Computed values

Mn4Cs3F16 (No. 2)
functional: r²SCAN+U
remark: the magnetic order is undecided
largest atomic moment: 3.23 μB
magnetisation: 0.44 T

rocksalt zinc oxide, at 6 GPa
functional: WC
calculated smallest direct gap: 2.504 eV
measured: ZnO (P63mc) at ambient pressure: band gap 3.37 eV (powder, 10 K, photoluminescence)

lithium telluride (No. 62)
functional: time-dependent r²SCAN
main peak of electron energy loss by TDDFT: 14.1 eV

Al3Cu (No. 221)
functional: WC
density of states within about 0.2 eV of the Fermi level: 0.357 states/eV per atom
mean Fermi velocity: 12.15 10⁵ m/s

ZnNiFe3B4 (No. 44)
functional: r2SCAN
largest atomic moment: 2.06 μB
magnetisation: 0.84 T
size of the spin polarisation at Fermi level: 28 %
lead of parallel spins over the best other order: 8.7 meV per magnetic atom

Rb3Mo2HBr8 (Cm)
functional: r²SCAN+U+rVV10
volume: 30.8 Å³/atom

C15 Ir2La
functional: PBEsol
density: 15.59 g/cm³
mean distance to the nearest neighbour: 2.857 Å
lattice constant a: 7.640 Å
mean distance from the Ir site to its 6 nearest neighbours: 2.701 Å
measured: a = 7.686 Å (C15 Cu2Mg type)

manganese ferrite (No. 12)
functional: r²SCAN+U
energy of formation: -1.79 eV/atom
measured: MnFe2O4 (spinel, Fd-3m): formation enthalpy -293.5 kcal/mol (298 K, galvanic cell EMF)